Calculated properties

[r2SCAN] rhombohedral Ag2F3 (space group R-3c, #167): Curie temperature = 239 K, mean field temperature = 312 K, Curie Weiss temperature = 312 K, magnon bandwidth = 741 meV
[r2SCAN] hexagonal TaCu2(21-30) (space group P6/mmm, #191): surface energy = 2.5 J/m2
[r2SCAN] NbFeSb half-Heusler: volume = 17 Å³/atom
[r2SCAN] Ba3MgRu2O9 (space group P63/mmc), (0001) surface, ending in half a plane of Mg over 3 O: outer atoms move out from slab middle (Mg) = -0.46 Å
[HSE06+D3(BJ)] trigonal ReSSe (space group P3m1, #156) (remark: doubtful: it includes the strain energy of another functional's geometry): formation energy = -0.2 eV/atom
[r2SCAN] CaAg3Zn2 (space group P63/mmc): states at the Fermi level = 0.32 per eV per atom
[HSE06] monoclinic ZrO2 (space group P21/c, #14), Ca_Zr–Al_Zr: binding energy (positive if they attract) (Fermi level at mid-gap) = 0.02 eV, binding energy (positive if they attract) (Fermi level at the conduction band's bottom) = 0.02 eV
[r2SCAN] orthorhombic Pb2CuPuS5 (space group Cmc21, #36): plasma frequency = 0.92 eV, rms Fermi velocity = 1.42 ×10⁵ m/s, resistivity times mean free path = 86.5 ×10⁻¹⁶ Ω m², lowest plasma frequency = 0.29 eV, highest plasma frequency = 1.47 eV, resistivity times mean free path along best axis = 35.7 ×10⁻¹⁶ Ω m²
[r2SCAN with HSE06 band edges] Ni3Sb–GaAs(100) interface (remark: this method failed its lab check): electron barrier = 0.66 eV, hole barrier = 0.56 eV
[PBEsol] triclinic FrRuCl4F2 (space group P-1, #2) (remark: not the ground state; doubtful): volume = 26 Å³/atom
[rev-vdW-DF2] fcc Ir (space group Fm-3m): longitudinal speed of sound = 5.47 km/s, transverse speed of sound = 3.20 km/s, Debye temperature = 433 K [experiment: longitudinal speed of sound 5.416 km/s (cubic, 0 K), transverse speed of sound 3042 m/s (polycrystal, 293 K), Debye temperature 420 K (cubic)]
[r2SCAN shifted to the HSE06 gap] orthorhombic Na3Ca2NbO6 (space group Fddd, #70): onset of direct absorption at 1 per μm = 5.56 eV, calculated onset above band gap = 0.24 eV, onset of direct absorption at 10 per μm = 5.75 eV, direct absorption at 589 nm = 0.00 per μm, efficiency of an ideal solar cell 0.5 μm thick by direct absorption = 0.0 %
[r2SCAN] trigonal HfVGaN (space group P-3m1, #164): electrons per atom (filled shells, Ga 4p) = 2.2, band centre from the Fermi level (filled shells, Ga 4p) = -2.89 eV, electrons per atom (filled shells, N 2p) = 4.1, band centre from the Fermi level (filled shells, N 2p) = -5.88 eV
[r2SCAN+rVV10 shifted to the HSE06 gap] trigonal RbCdInCl6 (space group P312, #149): refractive index at 589 nm (across c) = 1.72, refractive index at 589 nm (along c) = 1.71
[r2SCAN] rhombohedral MnRh4Ge2 (space group R-3m, #166): elastic constant (C11) = 316 GPa, elastic constant (C12) = 149 GPa, elastic constant (C13) = 143 GPa, elastic constant (C33) = 292 GPa, elastic constant (C44) = 80.1 GPa, elastic constant (C14) = 8.4 GPa
[r2SCAN+rVV10 with HSE06 band edges] Cu2O(110)/SrF2(110) interface: valence offset (film less substrate) = 5.20 eV, conduction offset (film less substrate) = -1.92 eV
[PET-OMat-S (machine-learned potential)] trigonal TaNbSiC3 (space group P3m1, #156): lowest optical phonon at the zone centre (negative if imaginary) = 64.06 cm⁻¹
[r2SCAN+rVV10] SrHfO3(001) on a SrTiO3(110) substrate, coincidence cell 2: work of separation = 3.25 J/m², shortest distance across = 1.94 Å, interface dipole = 0.319 eV
[TASK] monoclinic In5BAs6 (space group Pm, #6), +2% biaxial strain in the (001) plane: onset of strong absorption (10 per μm) = 1.809 eV, reflectance at 589 nm = 34.29 %, refractive index at 589 nm = 3.659, extinction coefficient at 589 nm = 0.753, refractive index at 193 nm = 1.692, extinction coefficient at 193 nm = 2.255
[PBEsol] rhombohedral K3Cu3As2 (space group R-3m, #166): volume = 24 Å³/atom
[r2SCAN and r2SCAN+rVV10] monoclinic SrAsS3 (space group P21/c, #14): electronic permittivity = 5.15, ionic permittivity = 3.97, refractive index = 2.27, birefringence = 0.051, reflectance below the gap = 0.151, electronic polarisability = 17.3 Å³ per formula unit
[HSE06] tetragonal Mg4FeRh5 (space group P4/mmm, #123): density of states within about 0.4 eV of the Fermi level = 0.291 states/eV per atom, spin polarisation near the Fermi level = 0.48 %, largest spin moment on one atom = 3.705 μB
[r2SCAN+rVV10] monoclinic Zn2TeSe (space group Cm, #8): nearest neighbours (Zn–Se) = 2.44 Å, nearest neighbours (Zn–Te) = 2.60 Å
[r2SCAN] matlockite-type BaHCl, at 300 K: cubic forces at classical thermal displacements percent of harmonic = 21, four phonon percent of heat carrying phonons scattering = 11, tunnelling percent of conductivity = 3
[PBEsol] rhombohedral BaCoF6 (space group R-3m, #166), point defect V_F^{0}, 32-atom cell: density of states within about 0.4 eV of the Fermi level = 0.563 states/eV per atom, spin polarisation near the Fermi level = -82.05 %, net spin moment of the cell = 7 μB, largest spin moment on one atom = 3.056 μB
[r2SCAN] B1 BaO, -0.5% biaxial strain in the (110) plane: energy relative to the unstrained cell = 0.577 meV/atom, mean in-plane stress, positive in tension = -0.672 GPa
[r2SCAN with spin–orbit coupling] cubic Y3InC (space group Pm-3m, #221), holes (remark: The undoped crystal's own electrons and holes change the coefficient by 10 μV/K or more up to 10²⁰ per cm³ at 300 K, up to 10²⁰ at 600 K and up to 10²¹ at 900 K, and the second set's often at heavier doping and lower temperature too. Those values, of which some even have their sign reversed, hang on the overlap, and on giving electrons and holes the same relaxation time. r2SCAN can close a real gap. HSE06 gives these bands no gap): Seebeck coefficient at 900 K (doping 1e+18 per cm³) = -22 μV/K, Seebeck coefficient at 900 K (doping 1e+19 per cm³) = -20 μV/K, Seebeck coefficient at 900 K (doping 1e+20 per cm³) = 3 μV/K, Seebeck coefficient at 900 K (doping 1e+21 per cm³) = 106 μV/K
[TPSSh] monoclinic Ir2Sn2SeS (space group Pc, #7): calculated smallest direct gap = 1.365 eV
[r2SCAN] Sc2AgAu2Zn3 (space group P-4m2): interband ε2 (0.5 eV) = 78, interband ε2 (0.75 eV) = 42, interband ε2 (1 eV) = 32, interband ε2 (1.25 eV) = 30, interband ε2 (1.5 eV) = 20, interband ε2 (2 eV) = 8.6
[the RPA on the volume (on r2SCAN's orbitals)] monoclinic Tl3BS3 (space group P21/m, #11): volume by the RPA = 24.87 Å³ per atom [experiment: volume 24.98 Å³/atom (diffraction)]
[r2SCAN] monoclinic La3HgO2(40-1) (space group C2/m, #12): surface energy = 0.7 J/m2
[HSE06 with spin–orbit coupling] orthorhombic AuTe2Cl (space group Cmcm, #63), electrons: Seebeck coefficient at 600 K (doping 1e+18 per cm³) = 8 μV/K, Seebeck coefficient at 600 K (doping 1e+20 per cm³) = -19 μV/K, Seebeck coefficient at 600 K (doping 1e+21 per cm³) = -90 μV/K